Computed values

AgAlTe₂ (#31), +1.6% biaxial strain in the (100) plane, other dimensions held
functional: HSE06
calculated minimum direct energy gap: 0.691 eV
E(ε) − E(0): 4.303 meV/atom
avg. in-plane stress (+ = tension): 1.374 GPa
experimental value: unstrained AgAlTe2 (I-42d): band gap = 2.27 eV (300 K, room-temperature measurement quoted from Tell et al.)

C21H15F2NO (P21)
functional: r2SCAN+rVV10
effective electron mass in the b direction: 8.4 mₑ
electron effective mass along a: 19 mₑ

BaB₂S₄ (#9)
functional: HSE06
calculated minimum direct band gap: 3.78 eV
calculated band gap with SOC: 3.68 eV

Ta2WSi6 (C222)
functional: r2SCAN
unscreened intraband plasma energy: 2.89 eV
lowest principal unscreened plasma frequency: 2.25 eV
energy of the lowest plasmon mode: 21.42 eV
solar absorptivity of the opaque material: 51 %
T_vis of a 10 nm film: 17 %
width of the photon-energy range with hyperbolic dispersion: 0.00 eV

K2NiF4-type Ca₂GeO₄ (#139), Hᵢ center
functional: HSE06
charge-state transition level (+1/−1) referenced to the VBM: 3.57 eV
charge-state transition level (+1/−1) under the CBM: 1.52 eV

Ba₂PtIrN₂ (#47)
functional: r2SCAN
real part of the dielectric constant at a wavelength of 633 nm: 0.25
dielectric loss factor ε″ at 633 nm wavelength: 4.8

Au5Zn5Al2 (R-3m)
functional: r2SCAN
mean Bader charge on gold atoms: -1.23 e
mean Bader charge on zinc atoms: 0.50 e
mean Bader charge on aluminum atoms: 1.82 e

Hf₃Zr₃Al₂ (#155)
functional: r2SCAN
calculated band gap with SOC: 0.00 eV

NbOs (#123)
functional: r2SCAN
volume: 16.0 A^3/atom

CdZn3Te4 (R3m)
functional: r2SCAN
cell length a: 4.394 Å
lattice parameter c: 43.31 Å
mass density: 5.634 g/cc
mean nearest-neighbour (NN) spacing: 2.666 Å

LaZr2Al (Cmcm)
functional: PBEsol
density of states within about 0.2 eV of the Fermi energy: 1.231 states/eV per atom

Ca₂Au₇Ge₂ (#12)
functional: r2SCAN
volume: 20.7 A^3/atom

Li₂InGaSe₄ (#82), +1% uniaxial strain along [001]
functional: r2SCAN
lowest optical-branch frequency at the BZ center (negative for an imaginary mode): 69.49 cm^-1
mean electronic dielectric constant ε∞: 5.348
long-wavelength refractive index n∞ averaged over polarisation directions: 2.312
Δn (ne − no): 0.090

Cu2Ga2Se3S (C2), at 1 GPa
functional: r2SCAN+rVV10
calculated band gap: 0.83 eV
experimental value: CuGaS0.5Se1.5 (alloy, I-42d) at ambient pressure: band gap = 1.87 eV (experimental value quoted from Samanta)

WMoTe₂Se₂ (#187), V_Te center, in the growth that favours it most
functional: r2SCAN+rVV10 with HSE06 band edges
remark: further charges may be stable
defect formation energy of the 0 charge state for EF at the valence band edge: 1.88 eV
defect formation energy of the -1 charge state for EF at the valence band edge: 3.04 eV

MnMoS₄ (#187)
functional: r2SCAN
paramagnetic Curie temperature θp: -1190 K